DFT results

At the r²SCAN level, IrNaS (space group P213) shows a density of 7.08 g/cm3, a cohesive energy per atom of 4.15 eV/atom and a density of states at the Fermi level of 0.218 per eV per atom.

At the r²SCAN level, EuSiO3 (space group P212121) shows a density of 5.36 g/cm3, a decomposition energy ΔEd (compound minus competing phases) of 41 meV per atom and a cohesive energy per atom of 6.23 eV/atom.

At the GGA-PBE level, CrH2 (space group Fm-3m) (remark: not the ground state) shows a density of 5.159 g/cm3, a ⟨dNN⟩ of 1.781 angstrom, an a-axis lattice constant of 4.112 angstrom and a ⟨dNN⟩ (Cr site, 8-fold coordination) of 1.781 angstrom.

At the r2SCAN+rVV10 level, BaPbC2O6 (space group R3m) shows a density of 5.67 g/cm3, a decomposition energy ΔEd (compound minus competing phases) of 16 meV per atom and a cohesive energy per atom of 5.78 eV/atom.

According to r²SCAN, zinc-blende BN has a density of 3.50 g/cm3, a decomposition energy ΔEd (compound minus competing phases) of 59 meV per atom and a cohesive energy per atom of 6.81 eV/atom. In experiments on it, the density is 3.48 g/cm³ (cubic, zincblende, theoretical density) and the cohesive energy is 6.76 eV per atom (with the zero-point energy taken out).

At the r²SCAN level, FeSr4OS4 (space group Cmc21) shows a density of 3.78 g/cm3, a decomposition energy ΔEd (compound minus competing phases) of 32 meV per atom and a cohesive energy per atom of 4.88 eV/atom.

According to r²SCAN, SnGaPd2 (space group Pmc21) has a density of 9.42 g/cm3, a cohesive energy per atom of 4.10 eV/atom and a density of states at the Fermi level of 0.317 per eV per atom.

At the r2SCAN+rVV10 level, PaB4H16 (space group I-42m) shows a density of 3.29 g/cm3, a decomposition energy ΔEd (compound minus competing phases) of 19 meV per atom and a cohesive energy per atom of 3.49 eV/atom. Experiment gives PaB4H16 (phase not stated) a density of 2.63 g/cm³.

At the rev-vdW-DF2 level, SrCsI3 (space group P4/mmm) shows a density of 4.27 g/cm3. Experiment gives SrCsI3 (Cmcm) a density of 4.25 g/cm³ (single crystal, Eu-doped).

According to r²SCAN, Co2USi2 (space group I4/mmm) has a density of 9.26 g/cm3, a decomposition energy ΔEd (compound minus competing phases) of -113 meV per atom, a cohesive energy per atom of 5.47 eV/atom and a density of states at the Fermi level of 0.55 per eV per atom.

At the r2SCAN+U level, TcNbCrO6 (space group P42nm) shows a density of 5.70 g/cm3 and a decomposition energy ΔEd (compound minus competing phases) of 12 meV per atom.

According to r²SCAN, Sn2Ga4Mn6Mg (space group P6/mmm) has a density of 6.70 g/cm3, a decomposition energy ΔEd (compound minus competing phases) of 54 meV per atom, a cohesive energy per atom of 3.13 eV/atom and a density of states at the Fermi level of 0.41 per eV per atom.

At the r²SCAN level, Ba2Rb2O3 (space group I213) shows a density of 4.91 g/cm3 and a cohesive energy per atom of 3.97 eV/atom.

At the r2SCAN+rVV10 level, NiScP (space group Pnma) shows a density of 5.43 g/cm3, a cohesive energy per atom of 5.52 eV/atom and a density of states at the Fermi level of 0.05 per eV per atom.

According to r²SCAN, orthorhombic TaAgO3 has a density of 9.23 g/cm3, a decomposition energy ΔEd (compound minus competing phases) of 0 meV per atom and a cohesive energy per atom of 6.10 eV/atom. Experiment gives TaAgO3 (perovskite type) a density of 9.244 g/cm³ (X-ray cell volume).

At the r²SCAN level, LuNbOs2 (space group P4/mmm) shows a density of 15.67 g/cm3, a decomposition energy ΔEd (compound minus competing phases) of -20 meV per atom, a cohesive energy per atom of 7.14 eV/atom and a density of states at the Fermi level of 0.18 per eV per atom.

At the r²SCAN level, Sn3SeS2 (space group Cmc21) shows a density of 5.16 g/cm3 and a cohesive energy per atom of 3.50 eV/atom.

According to r²SCAN, Al3Nb6O11 (space group P-3m1) has a density of 6.03 g/cm3, a decomposition energy ΔEd (compound minus competing phases) of 129 meV per atom, a cohesive energy per atom of 6.57 eV/atom and a density of states at the Fermi level of 0.32 per eV per atom.

According to r2SCAN+D4, ordered Hf0.5Ti0.5Cl2 (space group Pmmn) has a density of 4.99 g/cm3 and a decomposition energy ΔEd (compound minus competing phases) of 23 meV per atom.

According to r²SCAN, Mg5N2S2 (space group P-3m1) has a density of 2.49 g/cm3, a decomposition energy ΔEd (compound minus competing phases) of 134 meV per atom and a cohesive energy per atom of 3.80 eV/atom.

At the r2SCAN+rVV10 level, CsPd4Si4 (space group I4/m) shows a density of 6.70 g/cm3, a decomposition energy ΔEd (compound minus competing phases) of 45 meV per atom, a cohesive energy per atom of 4.66 eV/atom and a density of states at the Fermi level of 0.15 per eV per atom.

At the r²SCAN level, beta2-ThNa2F6 shows a density of 5.54 g/cm3 and a cohesive energy per atom of 5.32 eV/atom.

At the r2SCAN+rVV10 level, Cu(OH)F (space group P21/c) shows a density of 4.29 g/cm3, a decomposition energy ΔEd (compound minus competing phases) of -13 meV per atom and a cohesive energy per atom of 3.88 eV/atom.

At the r2SCAN+rVV10 level, Ra2P2S6 (space group P21/c) shows a density of 4.46 g/cm3, a decomposition energy ΔEd (compound minus competing phases) of -65 meV per atom and a cohesive energy per atom of 4.26 eV/atom.

At the r2SCAN+rVV10 level, rhombohedral Al4C3 shows a density of 2.99 g/cm3, a decomposition energy ΔEd (compound minus competing phases) of -225 meV per atom and a cohesive energy per atom of 5.67 eV/atom. Experiment gives it a density of 2.99 g/cm³ (theoretical density).

At the r²SCAN level, UBaNa2OS4 (space group P4/m) shows a density of 4.47 g/cm3, a decomposition energy ΔEd (compound minus competing phases) of 144 meV per atom and a cohesive energy per atom of 4.56 eV/atom.

According to r²SCAN, pyrite-type Ir3Te8 (space group R-3) has a density of 9.66 g/cm3, a decomposition energy ΔEd (compound minus competing phases) of 26 meV per atom, a cohesive energy per atom of 3.88 eV/atom and a density of states at the Fermi level of 0.29 per eV per atom.

At the r2SCAN+rVV10 level, ThGeTe (space group P4/nmm) shows a density of 8.75 g/cm3, a decomposition energy ΔEd (compound minus competing phases) of 44 meV per atom, a cohesive energy per atom of 5.38 eV/atom and a density of states at the Fermi level of 0.20 per eV per atom. In experiments on ThGeTe (tetragonal), the density is 8.97 g/cm³ (powder, X-ray density).

At the GGA-PBE level, MnLaGe3 (space group P63/mmc) shows a density of 7.07 g/cm3, a decomposition energy ΔEd (compound minus competing phases) of 13 meV per atom, a cohesive energy per atom of 4.32 eV/atom and a density of states at the Fermi level of 0.52 per eV per atom.

At the r2SCAN+rVV10 level, GaBiO3 (space group R3c) shows a density of 9.05 g/cm3, a decomposition energy ΔEd (compound minus competing phases) of 27 meV per atom and a cohesive energy per atom of 4.52 eV/atom.

At the r²SCAN level, K2Na3TlO4 (space group Pmc21) shows a density of 4.16 g/cm3, a decomposition energy ΔEd (compound minus competing phases) of 7 meV per atom and a cohesive energy per atom of 3.15 eV/atom.

At the r²SCAN level, Heusler MnRh2Ge shows a density of 10.07 g/cm3, a decomposition energy ΔEd (compound minus competing phases) of -31 meV per atom, a cohesive energy per atom of 5.08 eV/atom and a density of states at the Fermi level of 0.28 per eV per atom.